Compound & Space group & System & Theory & Remark & Result & expt. \\
\hline
chalcostibite copper antimony disulphide & - & at 6 GPa & PBEsol & - & lowest ω$_{opt}$(Γ) (< 0 if imaginary) 24.12 cm^-1; Tr(κ$_L$)/3 at 300 K 4.026 W m⁻¹ K⁻¹; mean κ$_{lat}$ of the monoisotopic crystal at T = 300 K 4.046 W m⁻¹ K⁻¹ & CuSbS2 (Pnma) at ambient pressure: thermal conductivity 1.5 W/(m K) (300 K) \\
HgNa$_2$O$_2$ & I4/mmm, no. 139 & at 300 K & r2SCAN & - & grain-interior phonon thermal conductivity parallel to a at 100 nm grain size 3.8 W m⁻¹ K⁻¹; phonon thermal conductivity in the b direction inside one 100 nm grain 3.8 W m⁻¹ K⁻¹; lattice thermal conductivity along the c axis within a single 100 nm grain 5.5 W m⁻¹ K⁻¹ & - \\
ZnCuHfSc & F$\bar{4}$3m, no. 216 & - & r2SCAN & - & shortest Hf–Cu distance 2.83 Å; shortest Sc–Cu distance 2.83 Å; shortest Sc–Zn distance 2.83 Å & - \\
Sn$_5$STe$_4$ & Imm2, no. 44 & -1.5% biaxial strain in the (100) plane & r2SCAN & - & mean atomic volume 31 Å3/atom & - \\
Zn$_4$Pt$_2$LaCa & Amm2, no. 38 & - & r2SCAN & - & Bader volume averaged over Ca sites 13.7 Å^3; Bader volume averaged over La sites 21.8 Å^3; Bader volume averaged over Pt sites 25.3 Å^3; Bader volume averaged over Zn sites 17.5 Å^3 & - \\
MoHoSr$_2$O$_6$ & P2$_1$/c, no. 14 & - & r2SCAN+U shifted to the HSE06 gap & - & refractive index at 589 nm nearly normal to the ab plane 1.45; RI at 589 nm (vibration direction 9° from a) 1.80; refractive index along the b axis at 589 nm 1.89 & - \\
RhAgF$_6$ & P$\bar{1}$, no. 2 & - & r2SCAN & - & mean net atomic charge of Ag from Bader analysis 1.26 e; mean net atomic charge of Rh from Bader analysis 2.09 e; mean net atomic charge of F from Bader analysis -0.56 e & - \\
NaAg2ScCl6 & R-3 & - & HSE06 & - & calculated band gap 4.6 eV & - \\
CoZnO$_2$ & Pna2$_1$, no. 33 & - & r2SCAN+U & - & energy gain ΔE of the spin-spiral (SS) state vs. the lowest collinear state 0.0 meV per magnetic atom; relative reduction in the energy cost of a spin twist due to competing magnetic couplings 30 %; angular deviation δθ from collinearity for the nearest twisted spin pair in the magnetic spiral 0.00 °; spin-spiral rotation angle per unit length 0 ° per nm & - \\
CsKPdH2 & I4mm & - & r2SCAN shifted to the HSE06 gap & - & calculated energy difference ΔE (absorption onset minus band gap) 0.28 eV; direct absorption edge (α = 10 μm⁻¹) 2.13 eV; ideal solar cell efficiency η (thickness L = 0.5 μm, direct absorption) 18.4 % & - \\
NaScBr3 & P-1 & - & r2SCAN+rVV10 & - & heat of formation -1.7 eV per atom & - \\
CoMnP$_2$ & Pmn2$_1$, no. 31 & - & r2SCAN & - & density ρ 6.26 g/cc; decomposition energy (negative if stable) 69 meV atom⁻¹; cohesive energy (E$_{coh}$) 4.20 eV per atom; electronic DOS g(E$_F$) 0.62 per eV per atom & - \\
Heusler GaMnCo$_2$ & - & -0.8% uniaxial strain along [110] & optB86b-vdW & - & total magnetic moment per atom 1.0 μB/atom & unstrained GaMnCo2 (L21 full Heusler (Cu2MnAl type), Fm-3m): saturation moment per atom 1.012 μB (magnetometry) \\
zircon-type holmium vanadate & - & - & HSEsol & 4f levels left out & calculated band gap 4.6 eV & band gap 3.79 eV (optical absorption) \\
GaAl$_2$WHf$_2$ & C2/m, no. 12 & +2.25% shear strain between [001] and [010] & r2SCAN & - & mean NN distance 2.758 Å; min. W–1NN distance 2.638 Å; longest center-to-vertex distance in the W coordination polyhedron 2.668 Å & - \\
Fe$_2$Cu$_2$Sr$_3$O$_5$Se$_2$ & I4/mmm, no. 139 & - & r2SCAN & - & Sr RMS displacement per axis at 0 K 0.042 Å; Cu RMS displacement per axis at 0 K 0.057 Å; Fe RMS displacement per axis at 0 K 0.039 Å; O RMS displacement per axis at 0 K 0.061 Å; Se RMS displacement per axis at 0 K 0.042 Å & - \\
FeMn$_3$As$_4$ & P2/m, no. 10 & - & r2SCAN & - & Mn 3d electron count per atom (filled states) 5.6; occupied Mn 3d band center relative to the Fermi level -3.36 eV; Fe 3d electron count per atom (filled states) 6.7; occupied Fe 3d band center relative to the Fermi level -2.86 eV; As 4s electron count per atom (filled states) 1.8; occupied As 4s band center relative to the Fermi level -11.53 eV & - \\
RuIr2Cu2Al4 & I-4m2 & (100) surface, 4.0 Å film & PBEsol & - & calculated band gap 0.0 eV & - \\
PdNb$_3$ & Pm$\bar{3}$n, no. 223 & - & LDA & - & highest phonon frequency at q = 0 for the cell used in the calculation 237.1 cm^-1; Poisson's ratio (Voigt–Reuss–Hill average) 0.342; longitudinal sound velocity v$_l$ (polycrystalline) 5.682 km/s; v$_t$ (polycrystal) 2.782 km/s; Debye temperature from elastic constants 365.8 K & - \\
Fr2NaAmBr6 & Fm-3m & - & r2SCAN+rVV10 & - & Am magnetic moment 5.83 μ_B & - \\
Pt$_5$Mn & C2/m, no. 12 & (110) surface plane, Mn termination above Pt and, on the other side, Pt termination above Pt, Pt, Pt and Pt & r2SCAN & - & mean surface excess energy per unit area 2.00 J/m^2; directionally averaged mean tensile surface stress f 2.2 N/m & - \\
AlKSbH & R3m, no. 160 & - & HSE06 & - & calculated band gap 2.4 eV & - \\
intermetallic Sm$_2$CoGa$_8$ & P4/mmm, tetragonal & - & r2SCAN & - & Sm 5d PDOS at E$_F$ (states/eV/Sm atom) 0.39; Co 3d PDOS at E$_F$ (states/eV/Co atom) 0.72; Ga 4s PDOS at E$_F$ (states/eV/Ga atom) 0.072; Ga 4p PDOS at E$_F$ (states/eV/Ga atom) 0.21 & - \\
RhCaSr$_3$O$_6$ & R$\bar{3}$c, no. 167 & - & r2SCAN & - & mean atomic volume 14 Å3/atom & - \\
BiMgCaCl & R$\bar{3}$m, no. 166 & - & PET-OMAD-S+D3(BJ) (machine-learned potential) & - & lowest ω$_{opt}$(Γ) (< 0 if imaginary) 53.86 cm^-1 & - \\
GaPt$_9$Cr$_2$ & P4/mmm, no. 123 & - & r2SCAN & - & bulk elastic modulus 238 GPa & - \\
P$\bar{3}$m1 MgBr$_2$(0001)/P2$_1$/m ZrS$_3$(001) & - & - & r2SCAN+rVV10 with HSE06 band edges & - & hole barrier from the film into the substrate -1.26 eV; electron barrier from the substrate into the film 2.24 eV & - \\
ScBiSe2Cl2 & Cm & - & MACE-MPA-0+D3(BJ) (machine-learned potential) & - & bulk elastic modulus 26 GPa & - \\
ZnAu$_6$AgSr$_2$ & C2/m, no. 12 & - & r2SCAN & - & Bader volume averaged over Sr sites 20.3 Å^3; Bader volume averaged over Ag sites 21.2 Å^3; Bader volume averaged over Au sites 26.6 Å^3; Bader volume averaged over Zn sites 14.2 Å^3 & - \\
Pt$_2$VTi$_5$ & P$\bar{4}$m2, no. 115 & - & r2SCAN & - & N(E$_F$) with SOC 0.80 per eV per atom; cohesive energy with SOC 5.44 eV per atom & - \\
ScZn12 & I4/mmm & - & r2SCAN & - & σ$_{abs}$/V for a small spherical nanoparticle in water at λ = 400–700 nm 7.9 μm²/μm³; σ$_{abs}$/V for a small spherical nanoparticle in water at λ = 700–1350 nm 4.1 μm²/μm³ & - \\
scandium(III) bromide & R$\bar{3}$, no. 148 & - & r2SCAN+rVV10 & - & elastic constant C$_{15}$ -1.1 GPa & - \\